{"compound": "dimanganese trisulfide (Mn2S3)", "space_group": "#167", "system": "pressure: 3 GPa", "method": "PBEsol+DMFT", "linear specific heat coefficient γ [mJ/(mol K²)]": 64.70}
{"compound": "amorphous Ge17Sn14Se69", "method": "r2SCAN+rVV10", "remark": "a learned potential made the glass", "vibrational entropy (300 K) [k_B per atom]": 5.00, "zero-point energy (ZPE) [meV/atom]": 26.4}
{"compound": "monoclinic gallium(II) telluride (GaTe)", "experiment": "heat capacity = 11.816 cal/(mol K) (298 K)", "method": "r2SCAN+rVV10", "isochoric heat capacity CV at T = 50 K [J/(mol K)]": 20.8, "isochoric heat capacity CV at T = 100 K [J/(mol K)]": 36.0, "isochoric heat capacity CV at T = 200 K [J/(mol K)]": 45.4, "isochoric heat capacity CV at T = 298 K [J/(mol K)]": 47.8, "isochoric heat capacity CV at T = 600 K [J/(mol K)]": 49.4, "isochoric heat capacity CV at T = 1000 K [J/(mol K)]": 49.6}
{"compound": "D022 titanium trialuminide (TiAl3)", "space_group": "#139", "method": "PBEsol+DMFT", "linear specific heat coefficient γ [mJ/(mol K²)]": 4.492}
{"compound": "wurtzite lithium chloride (LiCl)", "experiment": "LiCl (Fm-3m): standard entropy = 59.3 J/(mol K) (298.15 K, evaluated compilation)", "method": "r2SCAN", "S_vib at 50 K [J/(mol K)]": 6.0, "S_vib at 100 K [J/(mol K)]": 18.0, "S_vib at 200 K [J/(mol K)]": 40.0, "S_vib at 298 K [J/(mol K)]": 56.6, "S_vib at 600 K [J/(mol K)]": 89.0, "S_vib at 1000 K [J/(mol K)]": 114.0}
{"compound": "Zn4NiAu", "space_group": "P4/mmm", "system": "on the lattice of Pt4NiAu", "method": "PBEsol+DMFT", "linear specific heat coefficient γ [mJ/(mol K²)]": 5.424}
{"compound": "BaSrF4", "space_group": "#123", "method": "r2SCAN", "isochoric heat capacity CV at T = 50 K [J/(mol K)]": 31.2, "isochoric heat capacity CV at T = 100 K [J/(mol K)]": 81.6, "isochoric heat capacity CV at T = 200 K [J/(mol K)]": 124.8, "isochoric heat capacity CV at T = 298 K [J/(mol K)]": 137.4, "isochoric heat capacity CV at T = 600 K [J/(mol K)]": 146.4, "isochoric heat capacity CV at T = 1000 K [J/(mol K)]": 148.8}
{"compound": "FePt2Au", "space_group": "#166", "method": "r2SCAN", "E_above_hull [meV/atom]": 79, "E_coh [eV/atom]": 5.02, "N(EF) [per eV per atom]": 0.57, "bare Sommerfeld coefficient [mJ/(mol K²)]": 5.40, "theoretical density [g/cm^3]": 17.49, "formation enthalpy with spin-orbit coupling [eV/atom]": -0.142}
{"compound": "LaRh2SbP", "space_group": "#129", "method": "r2SCAN", "E_above_hull [meV/atom]": 0.0, "E_coh [eV/atom]": 5.28, "N(EF) [per eV per atom]": 0.44, "bare Sommerfeld coefficient [mJ/(mol K²)]": 5.20, "theoretical density [g/cm^3]": 8.51, "formation enthalpy with spin-orbit coupling [eV/atom]": -1.127}
{"compound": "YPtSn3", "space_group": "#107", "method": "r2SCAN", "E_above_hull [meV/atom]": 268, "E_coh [eV/atom]": 4.36, "N(EF) [per eV per atom]": 0.25, "bare Sommerfeld coefficient [mJ/(mol K²)]": 2.90, "theoretical density [g/cm^3]": 8.38, "formation enthalpy with spin-orbit coupling [eV/atom]": -0.430}
{"compound": "SrScRuO6", "space_group": "P312", "method": "r2SCAN", "E_above_hull [meV/atom]": 155, "E_coh [eV/atom]": 5.38, "N(EF) [per eV per atom]": 0.33, "bare Sommerfeld coefficient [mJ/(mol K²)]": 7.02, "theoretical density [g/cm^3]": 4.29}
{"compound": "barium diselenide (BaSe2)", "space_group": "#15", "method": "r2SCAN+rVV10", "S_vib at 50 K [J/(mol K)]": 25.5, "S_vib at 100 K [J/(mol K)]": 60.6, "S_vib at 200 K [J/(mol K)]": 106.5, "S_vib at 298 K [J/(mol K)]": 135.3, "S_vib at 600 K [J/(mol K)]": 186.9, "S_vib at 1000 K [J/(mol K)]": 225.0}